First-principles data

When NaMgAs [P4/nmm] (+1% biaxial strain in the (001) plane) is calculated with PBEsol, the lowest optical-branch frequency at the BZ center (negative for an imaginary mode) is 81.82 cm^-1, the lattice thermal conductivity (κ_xx + κ_yy + κ_zz)/3 at 300 K is 2.142 W/m-K, the in-plane (⊥ c) lattice thermal conductivity at 300 K is 2.509 W/m-K, the phonon thermal conductivity along the c-axis at 300 K is 1.408 W/m-K and the isotopically pure lattice thermal conductivity κ_pure at 300 K, averaged over x, y and z is 2.178 W/m-K.
When MgMnSeS [P4/nmm] is calculated with r²SCAN, the calculated density is 4.19 g/cm3, the formation energy ΔE_cp relative to the most competing phases is 39 meV atom⁻¹ and the crystal binding energy relative to isolated atoms is 3.88 eV atom⁻¹.
When Ac₃InN [Pm3̄m] is calculated with PBEsol, the room-temperature resistivity is 35 μΩ-cm.
When sodium tetrafluoroborate [P3₁21] is calculated with r²SCAN, the net magnetic moment μ is 0.0 μB per atom.
When CaCu₂F₈ [I422] is calculated with HSE06, the theoretical band gap E_g is 3.9 eV.
We ran PBEsol on Th₂CO [R3̄m] and found that its full-QHA α_V/3 at 300 K (PBEsol) is 7.3 ppm/K, its PBEsol thermal expansion mode cancellation ratio −α_neg/α_pos at 300 K is 0.0 % and its mean αK_T from 300 to 1000 K (PBEsol) is 3.85 MPa/K.
We ran r²SCAN on LiCo3B2 [P6/mmm] and found that its calculated density is 5.70 g/cm3, its formation energy ΔE_cp relative to the most competing phases is 113 meV atom⁻¹, its crystal binding energy relative to isolated atoms is 4.77 eV atom⁻¹ and its density of states at the Fermi level is 0.48 per eV per atom.
We ran r²SCAN on NaCo₂O₃(OH) [P2₁/m] and found that its calculated density is 5.04 g/cm3, its formation energy ΔE_cp relative to the most competing phases is 0 meV atom⁻¹ and its crystal binding energy relative to isolated atoms is 4.44 eV atom⁻¹.
In the lab, unstrained PdTe2 (P-3m1) shows a band gap of 0 eV (a metal, no gap). We ran LDA on CdI2-type palladium ditelluride (-4.5% uniaxial strain along [11-20]) and found that its theoretical band gap E_g is 0.0 eV.
When CrMoN₂ [P3m1] (2 + 2 superlattice) is calculated with LDA, the volume per atom is 9 Å³ per atom.
Measurements on Cu2MgSnS4 (I-42m) find a band gap of 1.6 eV. We ran derived from HSE06 and from r2SCAN's bands fitted to HSE06's (with spin-orbit coupling) on Cu2MgSnS4 [I-42m] and found that its theoretical E_g^SOC is 1.47 eV.
When BPSe₄ [I4̄] is calculated with PBE0@PBE, the theoretical band gap E_g is 2.4 eV.
We ran r2SCAN+U on Li₃FePdO₅ [C2/m] and found that its calculated density is 4.78 g/cm3 and its formation energy ΔE_cp relative to the most competing phases is 51 meV atom⁻¹.
Measurements on LuNi5 (P6/mmm) find a volume of 13.39 Å³/atom (diffraction). We ran r²SCAN on LuNi₅ [P6/mmm] and found that its volume per atom is 13 Å³ per atom.
When MgNi₂Be₂ [I4/mmm] is calculated with r²SCAN, the volume per atom is 11 Å³ per atom.
When the (100) LaAuAl₃ surface [I4mm] is calculated with PBE, the work function is 4.0 eV.